First-principles data

At the HSE06 level, Li2Mn(AsO4)(CO3) (P21/m) shows a calculated band gap of 2.94 eV. At the G0W0@r2SCAN level, Na₂In₂GeS₆ (Cc) (on the r2SCAN+rVV10 structure) shows a calculated band gap of 4.09 eV. Experiment gives it a band gap of 3.17 eV (powder, 298 K, UV-vis diffuse reflectance). According to r2SCAN, ZrMoN (P4/nmm) has a calculated band gap of 0.00 eV. At the PBE0 level, CdHgSSe (Pmm2) shows a calculated band gap of 1.54 eV. At the HSE06 level, Rb₄BeAsP (P1) shows a calculated band gap of 1.45 eV. According to r2SCAN+rVV10, Cd3TeSe2 (Cmc21) has a calculated band gap of 1.10 eV. At the G0W0 with spin-orbit coupling level, InGeSe (R3̄m) shows a calculated band gap of 0.78 eV. At the HSE12s level, TiW₃Si₈ (Pmmm) shows a calculated band gap of 0.00 eV. At the r2SCAN level, Cu₃Ga (Pm3̄m) shows a calculated band gap of 0.00 eV. At the HSE06 level, KAcZnS₃ (P2₁/m) shows a calculated band gap of 3.60 eV. According to vdW-DF3-opt1, Y₃ZrCo₆Al₂ (R3m) has a calculated band gap of 0.00 eV. At the HSE06 level, aravaipaite (Pb₃AlF₉·H₂O) (P1̄) shows a calculated band gap of 6.22 eV. According to r2SCAN+D3(BJ), PH₂F₃ (Cmcm) (remark: doubtful: it relaxed to a cell whose proportions differ from the given one's by over 8%) has a calculated band gap of 7.33 eV. At the HSE06 level, (NH₄)₂Mg(SO₄)₂·6H₂O (P2₁/c) shows a calculated band gap of 7.28 eV. According to LDA, MnNbZn₆ (P4/mmm) has a calculated band gap of 0.00 eV. At the HSE06 level, Rh₂Pt₃Sn (Fddd) shows a calculated band gap of 0.00 eV. At the HSE06 level, K₂NbH₆ (P6̄2m) shows a calculated band gap of 0.86 eV. According to r2SCAN, Li₂PaPd₅ (I4/mmm) has a calculated band gap of 0.00 eV. According to HSE06, Cu₂ZnO₄ (P1̄) has a calculated band gap of 1.77 eV. At the HSEsol level, AuCuO (P2₁/m) (+1% biaxial strain in the (100) plane, other dimensions held) shows a calculated band gap of 1.40 eV. At the GW (G0W0@r2SCAN) level, cubic BaF₂ (Fm3̄m) shows a calculated band gap of 9.83 eV. In the lab, it shows a band gap of 10.6 eV. At the HSE06 level, a random alloy of YV0.5As0.5O4 (I41/amd) shows a calculated band gap of 4.99 eV. At the HISS level, Ca₂SnO₄ (Pbam) (+3% biaxial strain in the (001) plane, other dimensions held) shows a calculated band gap of 5.29 eV. In the lab, unstrained Ca2SnO4 (Pbam) shows a band gap of 5.05 eV. According to PBEsol, Ta₄Mn (100) (I4/m) (10.8 Å film) has a calculated band gap of 0.00 eV. According to an optimally tuned hybrid with spin-orbit coupling, La₂O₂Te (I4/mmm) (on the r2SCAN structure) has a calculated band gap of 3.04 eV. At the HSE06 level, Hf₂RuPdP₂ (Ama2) shows a calculated band gap of 1.40 eV. According to HSE06, Li₂NaAuO (P4/mmm) has a calculated band gap of 1.63 eV. According to HSE06, Y₇BBr₁₂ (R3̄) has a calculated band gap of 0.00 eV. According to PBEsol+DMFT, FeCu₄Se₄ (I4̄2m) has a calculated band gap of 0.00 eV. According to HSE06+D3, 2H-SnS₂ (+1.2% shear strain between [1-100] and [11-20]) has a calculated band gap of 2.40 eV. When unstrained SnS2 (berndtite, P-3m1) is measured, the band gap is 2.1 eV. At the HSE06 level, NaPu₄Br₁₀ (I4/m) shows a calculated band gap of 0.00 eV. At the HSE06+D3(BJ) level, C₆H₂₂F₄N₂Sn (P1̄) shows a calculated band gap of 6.54 eV.